Calculations on TlSe-type thallium indium diselenide (structure relaxed with r2SCAN+rVV10) with r2SCAN+rVV10 with independent particles and HSE06's gap, where absorption reaches 1 per μm yield a computed opt. band gap of 2.26 eV. In the lab, it shows a band gap of 1.12 eV (thermal gap from electrical transport).